Simulation summary

Within hybrid DFT (HSE06), hexagonal LaScNiP$_2$ (P6$_3$mc) is found to have a computed least direct gap of 0.50 eV, a computed band gap with spin-orbit coupling of 0.07 eV and a computed least direct gap with spin-orbit coupling of 0.49 eV.
tetragonal HfZrFe$_4$Si$_2$ (P4/mmm) was studied in hybrid DFT (HSE06), where its computed least direct gap equals 2.06 eV and its computed band gap with spin-orbit coupling equals 2.02 eV.
orthorhombic Na$_5$Br$_4$Cl (Immm) was studied in hybrid DFT (HSE06), where its computed least direct gap equals 5.54 eV, its computed band gap with spin-orbit coupling equals 5.40 eV and its computed least direct gap with spin-orbit coupling equals 5.40 eV.
Within hybrid DFT (HSE06), monoclinic Ba$_2$Cu$_2$ZrS$_5$ (C2/m) is found to have a computed least direct gap of 1.18 eV and a computed band gap with spin-orbit coupling of 0.96 eV.
Within r2SCAN+rVV10, rhombohedral KAg$_2$Zn$_2$Cl$_7$ (R32) is found to have a computed least direct gap of 3.53 eV.
monoclinic RbYSi$_2$O$_6$ (C2/c) was studied in DFT (r2SCAN), where its computed least direct gap equals 5.75 eV.
Within hybrid DFT (HSE06), hexagonal FrNpTe$_2$ (P6$_3$/mmc) is found to have a computed least direct gap of 1.69 eV.
Within hybrid DFT (HSE06), trigonal ZrTi$_3$S$_6$ (P$\bar{3}$1c) is found to have a computed least direct gap of 0.17 eV.
Within hybrid DFT (HSE06), Cs3Li2InSn3 (Pnma) is found to have a computed least direct gap of 1.04 eV and a computed band gap with spin-orbit coupling of 0.92 eV.
trigonal KPbCeBr$_6$ (P$\bar{3}$1c) was studied in r2SCAN+U, where its computed least direct gap equals 2.16 eV and its computed band gap with spin-orbit coupling equals 2.07 eV.
Within DFT (r2SCAN), monoclinic Pr$_2$Cd$_6$O$_8$(O$_2$) (C2/m) (remark: 4f levels left out) is found to have a computed least direct gap of 0.71 eV.
monoclinic YSb$_3$S$_6$ (P2$_1$/m) was studied in hybrid DFT (HSE06), where its computed least direct gap equals 1.62 eV and its computed band gap with spin-orbit coupling equals 1.59 eV.
Within hybrid DFT (HSE06), Ag2RuF6 (P42/mnm) is found to have a computed least direct gap of 2.28 eV.
orthorhombic BaBiO$_2$I (Cmcm) was studied in HSE06+D3, where its computed least direct gap equals 4.31 eV, its density equals 7.03 g/cm³ and its energy above competing phases equals -89 meV/atom.
monoclinic FePdCl$_6$ (C2/c) was studied in hybrid DFT (HSE06), where its computed least direct gap equals 1.87 eV.
Within hybrid DFT (HSE06), monoclinic NaLi$_3$Zr$_2$S$_6$ (C2/m) is found to have a computed least direct gap of 2.20 eV and a computed band gap with spin-orbit coupling of 2.08 eV.
monoclinic As$_6$O$_{13}$ (P2$_1$/m) was studied in hybrid DFT (HSE06), where its computed least direct gap equals 3.04 eV and its computed band gap with spin-orbit coupling equals 2.94 eV.
monoclinic C$_4$H$_3$N$_5$O$_3$ (P2$_1$/c) was studied in r2SCAN+rVV10, where its computed least direct gap equals 1.80 eV.
tetragonal MgGa$_2$SnN$_4$ (I$\bar{4}$2m) was studied in hybrid DFT (HSE06), where its computed least direct gap equals 2.40 eV, its computed band gap with spin-orbit coupling equals 2.40 eV and its computed least direct gap with spin-orbit coupling equals 2.40 eV.
Within hybrid DFT (HSE06), monoclinic C$_{10}$H$_{12}$BrNO$_3$ (P2$_1$) is found to have a computed least direct gap of 4.39 eV and a computed band gap with spin-orbit coupling of 4.37 eV.
Within DFT (r2SCAN), orthorhombic Ga$_2$AlN$_3$ (Imm2) is found to have a computed least direct gap of 2.96 eV. Experimentally, Ga2AlN3 (alloy, P63mc) has a band gap of 4.09 eV (film, photoluminescence peak).
monoclinic Cs$_3$Ca$_2$NpS$_6$ (C2/m) was studied in r2SCAN+rVV10, where its computed least direct gap equals 0.92 eV and its computed band gap with spin-orbit coupling equals 0.77 eV.
Within hybrid DFT (HSE06), monoclinic Ca$_2$YMoO$_6$ (C2/m) is found to have a computed least direct gap of 1.72 eV.
Within PBE0, fersmite (calcium metaniobate) is found to have a computed least direct gap of 6.31 eV.
orthorhombic TlUWO$_6$ (Imma) was studied in hybrid DFT (HSE06), where its computed least direct gap equals 2.58 eV.
Rb4PdAs2S8 (P-1) was studied in hybrid DFT (HSE06), where its computed least direct gap equals 2.87 eV and its computed band gap with spin-orbit coupling equals 2.84 eV.
AlSbSe3 (Cmc21) was studied in hybrid DFT (HSE06), where its computed least direct gap equals 2.06 eV.
Within hybrid DFT (HSE06), triclinic C$_{11}$H$_{17}$NO$_3$S (P$\bar{1}$) is found to have a computed least direct gap of 5.10 eV and a computed band gap with spin-orbit coupling of 5.10 eV.
Within hybrid DFT (HSE06), Sr3N2 (R-3) is found to have a computed least direct gap of 0.49 eV, a computed band gap with spin-orbit coupling of 0.39 eV and a computed least direct gap with spin-orbit coupling of 0.47 eV.
Within DFT (r2SCAN), orthorhombic KCuHfF$_7$ (Cmcm) is found to have a computed least direct gap of 1.58 eV and a computed band gap with spin-orbit coupling of 1.57 eV.
Within hybrid DFT (HSE06), Sr2Ca2Sb2O (I4/mmm) is found to have a computed least direct gap of 1.56 eV.
pyrite-type osmium disulfide (Pa$\bar{3}$) was studied in PBE0, where its computed least direct gap equals 2.21 eV.